ZrRhIrIn in I-4m2 by DFT (r2SCAN) -> field gradient Vzz (Zr) -0.90 ×10²¹ V/m², field gradient's asymmetry (Zr) 0.00, quadrupole coupling size (Zr) 3.82 MHz, highest NQR line (Zr) 1.14 MHz, field gradient's asymmetry (Rh) 0.00
UMgNa₂S₄ in P2/m by DFT (r2SCAN) -> energy above hull 24 meV/atom, cohesive energy 4.33 eV/atom, density 4.17 g/cm³
zinc-blende InP, magnesium replacing indium adjacent to a phosphorus monovacancy (Mg_In–V_P) by hybrid DFT (HSE06) (remark: at or just beyond a band edge in HSE06) -> transition level above valence band (0/-1) 1.42 eV, transition level below conduction band (0/-1) -0.07 eV
Cu₂RhNi in C2/m by DFT (r2SCAN) -> states at the Fermi level per eV per atom of its element (Ni 3d) 1.27, states at the Fermi level per eV per atom of its element (Rh 4d) 1.40, states at the Fermi level per eV per atom of its element (Cu 3d) 0.24
GdB₃O₆ in R3c by DFT (r2SCAN) -> volume 11 Å³ per atom [observed: GdB3O6 (C2/c): volume 9.81 Å³/atom (diffraction)]
ferruccite (NaBF₄) in Cmcm by DFT (r2SCAN) -> electron density of states mass 0.63 m_e, effective density of conduction states at 300 K 1.3e+19 per cm³, distance to the next conduction band 2.94 eV, hole mass 8.0 m_e, hole density of states mass 12 m_e, effective density of valence states at 300 K 1.1e+21 per cm³
CaSr₂O₃ in P3̄m1 by DFT (r2SCAN) -> isochoric specific heat at 298 K 0.501 J/(g K)
B-Ta2O5 in C2/c, at 6 GPa by DFT-PBEsol -> calculated band gap 3.3 eV [observed: Ta2O5 (phase not stated) at ambient pressure: band gap 4.1 eV (approximate value)]